Simulation summary

1. Sn$_2$Co$_4$MnTi (P4/nmm), 2:2 superlattice: GGA-PBEsol density of states within about 0.4 eV of the Fermi level 0.490 states/eV per atom, spin polarisation near the Fermi level 28.51 %, largest spin moment on one atom 3.277 μB
2. Zr$_3$GeO$_8$ (I-42m): r²SCAN mean electron effective mass 1.50 electron masses
3. delta-germanium disulfide, V$_\text{S}$ defect, crystallographic site 16d, x/a = 0, y/b = 0.25, z/c = 0.01: DD-RSH-CAM (remark: further charges may be stable) transition level above valence band (+2/0) 1.12 eV, transition level below conduction band (+2/0) 3.00 eV, transition level above valence band (0/-1) 3.19 eV, transition level below conduction band (0/-1) 0.93 eV, transition level above valence band (-1/-2) 3.64 eV, transition level below conduction band (-1/-2) 0.48 eV
4. Np$_3$YK$_4$O$_{12}$ (C2/m): r2SCAN+U mean Bader charge (K) 0.86 e, mean Bader charge (Y) 2.27 e, mean Bader charge (Np) 2.79 e, mean Bader charge (O) -1.17 e
5. PaCrBiO$_5$ (C2/c): r2SCAN+U distance to the next valence band of its spin 0.01 eV
6. PtPdRhSc (Pmmm): r²SCAN volume 15.4 Å³ per atom
7. AlBiSe2 (C2/c), on the lattice of AlBiS2: GGA-PBEsol calculated band gap 0.00 eV
8. V4SnC2As (P-6m2): r²SCAN interband ε2 (3 eV) 14, interband ε2 (5 eV) 16
9. NaGaTe2 (I4/mcm): r²SCAN volume 29.1 Å³ per atom
10. GaIr$_2$LaP (P4/nmm): r²SCAN wavelength (dip in reflectance) 430 nm, reflectance (dip in reflectance) 42 %
11. PuCd$_2$Ag$_3$O$_6$ (C2/m): r2SCAN+U energy above hull 44 meV/atom, density 7.73 g/cm³
12. MoFe$_3$O$_6$ (R-3): r2SCAN+U shear modulus 79 GPa, Young's modulus 204 GPa
13. CaP (calcium monophosphide) (P-62m): r²SCAN (remark: signs depend on the cell's orientation) ions' part of the Pockels coefficient (r11) -0.01 pm/V
14. CrN$_2$ (chromium dinitride) (P6$_3$/mmc): r²SCAN shear modulus 250 GPa, Young's modulus 604 GPa, Poisson ratio 0.21, density 5.69 g/cm³, hydrostatic bulk modulus 327 GPa, universal anisotropy index 0.65 [observed: bulk modulus 286 GPa (in situ high-pressure X-ray diffraction)]
15. SnBa$_2$Se$_2$S$_2$ (P2$_1$/m): r2SCAN+rVV10 isochoric specific heat at 298 K 0.269 J/(g K)
16. Ga$_2$Se$_2$S (Cc): r²SCAN r2SCAN gap without the coupling 1.50 eV
17. AsSe$_2$ (C2): r2SCAN+D4 exfoliation energy 15.83 meV/Å²
18. VNb$_6$Rb$_2$Cl$_{18}$ (R-3): r2SCAN+U elastic constant (C11) 50.9 GPa, elastic constant (C12) 13.7 GPa, elastic constant (C13) 17.9 GPa, elastic constant (C33) 64.5 GPa, elastic constant (C44) 21.5 GPa, elastic constant (C14) -3.2 GPa
19. Ba2Zr3VF20 (P1): r²SCAN volume 14.9 Å³ per atom
20. ZnMg$_4$Sr (Pmma): r²SCAN interband ε2 (3 eV) 5.3, interband ε2 (5 eV) 1.6
21. CrRu (Cmmm): r²SCAN elastic constant (C11) 294 GPa, elastic constant (C12) 194 GPa, elastic constant (C13) 87.3 GPa, elastic constant (C22) 305 GPa, elastic constant (C23) 174 GPa, elastic constant (C33) 347 GPa
22. amorphous YO (atomic ratio Y:O = 40:60), Ta$_\text{Y}$ defect: HSE (remark: this method missed its lab check; a learned potential made the glass) standard deviation over sites of the vertical level above valence band (charge +1 to +2) 0.34 eV, standard deviation over sites of the vertical level above valence band (charge -1 to 0) 0.17 eV
23. 4H-silicon carbide (P6$_3$mc), Si$_\text{C}$ defect, 2a site, fractional coordinates 0, 0, 0.19, growth limit where the defect forms most readily: r2SCAN with HSE06 band edges formation energy with Fermi level in mid gap 3.72 eV
24. Na$_4$SeS (P4/mmm): r²SCAN field gradient Vzz (Na) 0.085 ×10²¹ V/m², field gradient's asymmetry (Na) 1, quadrupole coupling size (Na) 0.213 MHz, highest NQR line (Na) 0.123 MHz, field gradient Vzz (Se) 1.57 ×10²¹ V/m², field gradient's asymmetry (Se) 0.00